Calculated properties

ScCo2Sn (Fm-3m), at 15 GPa by PBEsol+DMFT → Sommerfeld constant 28.412 mJ/(mol K²)
VNi2Si3 (P-4m2) by PBEsol+DMFT → Sommerfeld constant 13.848 mJ/(mol K²)
HfZr2VN2 (hafnium zirconium vanadium nitride) (Amm2) by PBEsol+DMFT → Sommerfeld constant 9.168 mJ/(mol K²)
PdCu2Te6 (palladium copper telluride) (P-31m), under biaxial strain of +1.5% in the (0001) plane by PBEsol+DMFT → Sommerfeld constant 10.629 mJ/(mol K²)
Co4Al2InGe (cobalt aluminum indium germanide) (Pmmm) by PBEsol+DMFT → Sommerfeld constant 35.440 mJ/(mol K²)
Co-Ni-Ir compound CoNi4Ir7 (Cmmm) by PBEsol+DMFT → Sommerfeld constant 48.79 mJ/(mol K²)
Ti-Cu compound Ti3Cu4 (I4/mmm) by PBEsol+DMFT → Sommerfeld constant 16.149 mJ/(mol K²)
Pt3AgNi4 (P2/m) by PBEsol+DMFT → Sommerfeld constant 99.36 mJ/(mol K²)
Nb-Au-Al compound NbAuAl2 (P4/mmm), under biaxial strain of -2% in the (100) plane by PBEsol+DMFT → Sommerfeld constant 3.520 mJ/(mol K²)
Mo-Au compound MoAu4 (C2/m), under biaxial strain of -1% in the (010) plane by PBEsol+DMFT → Sommerfeld constant 28.330 mJ/(mol K²)
tungsten monoboride (WB), (100)-oriented slab, ca. 10 Å thick, outermost tungsten exchanged for molybdenum by PBEsol+DMFT → Sommerfeld constant 2.478 mJ/(mol K²)
Fe-Pd-Al compound FePd2Al4 (R-3m) by PBEsol+DMFT → Sommerfeld constant 8.281 mJ/(mol K²)
SnNi2Ba2SbGe4 (Amm2) by PBEsol+DMFT → Sommerfeld constant 9.38 mJ/(mol K²)
Ba-Ni-Zn compound BaNiZn (P-6m2) by PBEsol+DMFT → Sommerfeld constant 3.855 mJ/(mol K²)
NiLaSiN (P4/nmm) by PBEsol+DMFT → Sommerfeld constant 4.436 mJ/(mol K²)
V4W3 (I4/mmm) by PBEsol+DMFT → Sommerfeld constant 21.546 mJ/(mol K²)
Ni2Te3 (R-3) by PBEsol+DMFT → Sommerfeld constant 7.250 mJ/(mol K²)
Mn3Co (Pmmm) by PBEsol+DMFT → Sommerfeld constant 25.656 mJ/(mol K²)
Bi2Ni4Sb2As3P (P1) by PBEsol+DMFT → Sommerfeld constant 10.30 mJ/(mol K²)
NiAs-type titanium monosulphide (TiS) by PBEsol+DMFT → Sommerfeld constant 4.834 mJ/(mol K²)
Ti-Ni-Al compound TiNi2Al (P4/mmm) by PBEsol+DMFT → Sommerfeld constant 9.348 mJ/(mol K²); vs experiment: TiNi2Al (Heusler, Fm-3m): Sommerfeld coefficient 13.368 mJ/(mol K²)
Co-Ag-Al-Sn compound Co4Ag2AlSn (P4/mmm), 2/2 SL by PBEsol+DMFT → Sommerfeld constant 70.896 mJ/(mol K²)
HfTiV2N4 (R3m), (11-20) surface, 4.5 Å film by PBEsol+DMFT → Sommerfeld constant 14.152 mJ/(mol K²)
ThCr2Si2-type Pd2BaAs2, pressure: 4.5 GPa by PBEsol+DMFT → Sommerfeld constant 4.735 mJ/(mol K²); vs experiment: Pd2BaAs2 (I4/mmm): Sommerfeld coefficient 6.1 mJ/(mol K²) (by heat capacity, on single crystals)